Computed values

TiFe<sub>14</sub>Ga (Cmmm, #65) was studied in r2SCAN+DMFT at 600 K with a fixed double counting, where its magnetic-ion PDOS normalized to the total DOS at the poorer DMFT gap edge (0 when the gap is absent or determined by a wide band) equals 0.00 % and its DMFT average long-lived local moment per Fe atom equals 1.55 μB. Ni5SiP (P4/mmm) was studied in rMS-RPBEl, where its electronic density of states near the Fermi level (within about 0.2 eV) equals 0.557 states/eV per atom. Within r2SCAN+U, BiCr3(BO3)4 (R32) is found to have a Bader partial charge averaged over Bi sites of 2.08 e, a Bader partial charge averaged over Cr sites of 1.96 e, a Bader partial charge averaged over B sites of 2.42 e and a Bader partial charge averaged over O sites of -1.47 e. Within EAM (force field), B2 PdAl (Pm-3m, #221) (biaxial ε<sub>∥</sub> = -0.8%, (001) plane) is found to have a strain energy per atom of -1.160 meV per atom and an average in-plane stress (tensile positive) of 1.308 GPa. Within BEEF-vdW, Al<sub>2</sub>SiO<sub>4</sub>(OH)<sub>2</sub> (Pnma, #62) is found to have an isotropic shear modulus of 100 GPa, an isotropic Young's modulus of 244 GPa, an isotropic transverse contraction ratio of 0.221, an elastic stiffness coefficient c<sub>11</sub> of 323 GPa, an elastic stiffness coefficient c<sub>12</sub> of 74.7 GPa and an elastic stiffness coefficient c<sub>13</sub> of 107 GPa. Within r2SCAN + spin-orbit coupling, electrons in Al<sub>2</sub>Se<sub>3</sub> (Cc, #9) is found to have a maximum S²σ/τ at 300 K of 17 ×10¹⁰ W/(m K² s), a maximum S²σ/τ at 600 K of 41 ×10¹⁰ W/(m K² s) and a maximum S²σ/τ at 900 K of 61 ×10¹⁰ W/(m K² s). Within r2SCAN+U+rVV10, NiMoO<sub>4</sub> (Cmcm, #63) is found to have a shear modulus μ of 47 GPa and a Young's modulus of 117 GPa. Cd<sub>5</sub>S<sub>2</sub>Se<sub>3</sub> (Imm2, #44) was studied in HSE06, where its calculated E<sub>g</sub>^dir equals 1.679 eV. GeSbP (Pm, #6) (at 300 kelvin) was studied in r2SCAN+rVV10, where its third- to second-order force ratio F<sub>3</sub>/F<sub>2</sub> in percent at classical thermal displacements equals 17, its percent of heat-carrying phonon scattering due to four-phonon processes equals 11 and its percent of lattice heat conduction due to interband phonon tunneling equals 0.00. Within r2SCAN, lisiguangite (BiCuPtS<sub>3</sub>) is found to have a hull distance of 0.0 meV per atom, an atomisation energy per atom of 3.92 eV atom⁻¹, a calculated density of 7.72 g/cm3 and an E<sub>form</sub> (SOC) of -0.419 eV atom⁻¹. Within r2SCAN, BaLaAlTiO<sub>6</sub> (F-43m, #216) is found to have a calculated density of 6.28 g/cm3 and an atomisation energy per atom of 6.59 eV atom⁻¹. Within r2SCAN+rVV10, Bi<sub>2</sub>Te<sub>3</sub> (P-3m1, #164) (remark: without LO-TO splitting) is found to have an ω<sub>max</sub>(Γ) of 147 1/cm. Measurements on Bi2Te3 (R-3m) find a highest zone-centre phonon of 134 cm⁻¹ (single crystal, 298 K, A1g Raman mode, bulk, Raman spectroscopy). Cu<sub>2</sub>MgSnTe<sub>4</sub> (I-4, #82) was studied in HSE06, where its calculated smallest direct band-gap energy E<sub>g</sub>,dir equals 0.80 eV and its calculated band gap in the presence of spin-orbit coupling equals 0.50 eV. Within r2SCAN+rVV10 with HSE06 band edges, an O<sub>As</sub> center in MgSnAsP (I2<sub>1</sub>2<sub>1</sub>2<sub>1</sub>, #24) is found to have a PL band width W(300 K) for hole capture by the -1 state of 0.35 eV. Within r2SCAN+rVV10, Ag<sub>2</sub>RuO<sub>2</sub>F<sub>4</sub>(20-1) (C2/m, #12) (2 F termination above Ag, from the bulk band edges) is found to have a surface electron affinity of 6.55 eV. P3121 Te(10-10) on P4/nmm SrHCl(001) was studied in r2SCAN+rVV10, where its interfacial work of separation equals 0.194 J/m2, its closest atomic contact across the interface equals 3.48 Å and its interface dipole potential step ΔV equals -0.117 eV. Within r2SCAN, Y<sub>8</sub>RhZn<sub>2</sub> (C2/m, #12) is found to have a principal EFG component V<sub>zz</sub> at the Rh site of -4.47 ×10²¹ V/m², a quadrupole asymmetry parameter for rhodium of 0.33, a principal EFG component V<sub>zz</sub> at the Zn site of -4.13 ×10²¹ V/m², a quadrupole asymmetry parameter for zinc of 0.45, a size of the Zn NMR quadrupolar coupling C<sub>Q</sub> of 12.2 MHz and a highest NQR transition frequency for Zn of 3.53 MHz. InGaO<sub>3</sub>(01-12) (R-3, #148) (O termination above O and In) was studied in r2SCAN, where its occupied surface-state energy referenced to the valence band top equals 0.34 eV and its isotropic surface stress f (tensile positive) equals 1.3 N/m. Within r2SCAN and r2SCAN+rVV10, Ag<sub>2</sub>MgSnTe<sub>4</sub> (I-4, #82) is found to have an ε<sub>inf</sub> of 9.39, an ionic dielectric constant of 1.93, an index of refraction (n) of 3.06, a birefringence of 0.025, a reflectivity below the band gap of 0.258 and an optical polarizability of 46.5 Å³ per formula unit. Within PBEsol, Zr<sub>2</sub>Pt<sub>2</sub>GaSb (I-42d, #122) (uniaxial [110] strain of +1.6%) is found to have a lowest optical phonon frequency at Γ (imaginary shown as negative) of 95.79 1/cm. Ti2Co (I4/mmm) (at 4 GPa) was studied in r2SCAN+SOC, where its electronic density of states near the Fermi level (within about 0.2 eV) equals 0.753 states/eV per atom, its maximum site-projected spin moment equals 1.176 μB and its maximum absolute site-resolved orbital moment m<sub>orb</sub> equals 0.036 μB. Within LDA, MgTe (F-43m, #216) (uniaxial [110] strain of -2%) is found to have a calculated E<sub>g</sub>^dir of 2.123 eV. In experiments on unstrained MgTe (F-43m), the band gap is 3.5 eV (quoted in the Experimental column of Table 1). BaSrAu<sub>2</sub>As<sub>2</sub> (P-3m1, #164) was studied in r2SCAN+rVV10, where its calculated band gap equals 0.00 eV. Within PBEsol, Nb<sub>5</sub>Cu<sub>2</sub> (I4/mmm, #139) is found to have a lowest optical phonon frequency at Γ (imaginary shown as negative) of 67.37 1/cm. VO(AsO4) (P4/n) was studied in r2SCAN+U, of the electrons alone, at long wavelengths, where its birefringence equals 0.276 and its index of refraction (n) equals 2.100. Within r2SCAN+U, CuCoIrO<sub>6</sub> (P-1, #2) is found to have an intraband plasma frequency of 0.67 eV, an RMS Fermi velocity of 0.64 ×10⁵ m/s, a ρλ of 77.1 ×10⁻¹⁶ Ω m², a minimum plasma energy ħω_p of 0.48 eV, a maximum Drude plasma frequency of 0.89 eV and a resistivity × MFP along the best axis of 49.6 ×10⁻¹⁶ Ω m². MnPdAsO6 (C2/c) was studied in r2SCAN+U (remark: elastically unstable), where its calculated density equals 6.06 g/cm3. KMnSbSe3 (P21/m) was studied in r2SCAN+rVV10, where its principal EFG component V<sub>zz</sub> at the K site equals -0.65 ×10²¹ V/m², its quadrupole asymmetry parameter for potassium equals 0.18, its size of the K NMR quadrupolar coupling C<sub>Q</sub> equals 0.941 MHz, its highest NQR transition frequency for K equals 0.473 MHz, its principal EFG component V<sub>zz</sub> at the Mn site equals -0.72 ×10²¹ V/m² and its quadrupole asymmetry parameter for manganese equals 0.64. Cs2Ag2USe4 (C2/m) was studied in r2SCAN+rVV10, where its hull distance equals 0.0 meV per atom, its atomisation energy per atom equals 3.93 eV atom⁻¹ and its calculated density equals 6.46 g/cm3. SrCa<sub>6</sub>Mg<sub>2</sub> (C2/m, #12) was studied in r2SCAN, where its C<sub>44</sub> equals 16.0 GPa, its C<sub>55</sub> equals 11.2 GPa, its C<sub>66</sub> equals 16.1 GPa, its C<sub>15</sub> equals -7.8 GPa, its C<sub>25</sub> equals -0.4 GPa and its C<sub>35</sub> equals 7.7 GPa. Within r2SCAN+rVV10, C22H12Br2N2O2 (Pc) is found to have a number of electrons in occupied 2p states per C atom of 2.7, a band center ε_2p − E<sub>VBM</sub> of occupied C states of -5.25 eV, a number of electrons in occupied 1s states per H atom of 0.7, a band center ε_1s − E<sub>VBM</sub> of occupied H states of -6.21 eV, a number of electrons in occupied 2p states per O atom of 3.9 and a band center ε_2p − E<sub>VBM</sub> of occupied O states of -5.44 eV. Within r2SCAN, V<sub>2</sub>MoZn (P4/mmm, #123) (remark: metallic, and in good metals electrons carry most of the heat) is found to have a bulk/shear modulus ratio of 1.76, a longitudinal speed of sound of 6.04 km/s, a speed of sound (transverse waves) of 3.44 km/s, an average elastic wave velocity v<sub>m</sub> of 3.82 km/s, a T<sub>D</sub> of 470 K and a minimum lattice thermal conductivity κ<sub>min</sub> of 1.2 W/(m·K).